Computed values

Q: What does r2SCAN+U+rVV10 give for V2HgTlBr8 (P1)?
A: The Hg local moment is -0.32 μ_B.

Experimentally, ZnMgO2 (alloy, P63mc) has a band gap of 4.5 eV (film).
Task: estimate the M06-2X result for ZnMgO2 (P3m1) (ε_[0001] = +1.5%, uniaxial).
Answer: computed lowest direct bandgap 6.790 eV

Q: What does r2SCAN with HSE06 band edges give for a Mo_Sb center in BaSb2O6 (P-31m)?
A: The no. of unpaired electrons for defect charge +1 is 0.00 and the no. of unpaired electrons for defect charge 0 is 1.

Task: estimate the MS0 result for CaIrO3-type Mn2O3.
Answer: magnetization M 1.60 μ_B/atom

Q: What does MACE-MPA-0 (machine-learned potential) give for Sr2As2O2Te3 (C2/m)?
A: The volume is 26.4 Å3/atom.

Q: What does r2SCAN + SOC give for BiAlCdTe (R3m) (remark: The undoped crystal's own electrons and holes change the coefficient by 10 μV/K or more up to 10¹⁸ per cm³ at 300 K, up to 10¹⁹ at 600 K and up to 10¹⁹ at 900 K, and the second set's often at heavier doping and lower temperature too. Those values, of which some even have their sign reversed, hang on the gap, and on giving electrons and holes the same relaxation time. r2SCAN can close a real gap. HSE06 gives these bands a gap of 0.08 eV)?
A: The intrinsic a-axis conductivity per unit relaxation time (σ_a/τ) at room temperature is 0.43 ×10¹⁸ per Ω m s, the intrinsic a-axis conductivity per unit relaxation time (σ_a/τ) at T = 600 K is 1.1 ×10¹⁸ per Ω m s, the intrinsic a-axis conductivity per unit relaxation time (σ_a/τ) at T = 900 K is 2.0 ×10¹⁸ per Ω m s, the intrinsic σ/τ along c at room temperature is 0.11 ×10¹⁸ per Ω m s, the intrinsic σ/τ along c at 600 K is 0.35 ×10¹⁸ per Ω m s and the intrinsic σ/τ along c at 900 K is 0.70 ×10¹⁸ per Ω m s.

Q: What does r2SCAN+rVV10 give for La3SiTe2 (Fddd)?
A: The Bader partial charge averaged over La sites is 1.55 e, the Bader partial charge averaged over Si sites is -1.96 e and the Bader partial charge averaged over Te sites is -1.35 e.

Q: What does r2SCAN+rVV10 give for AcTl2NaBr6 (P21/c)?
A: The formation energy per atom is -1.65 eV per atom.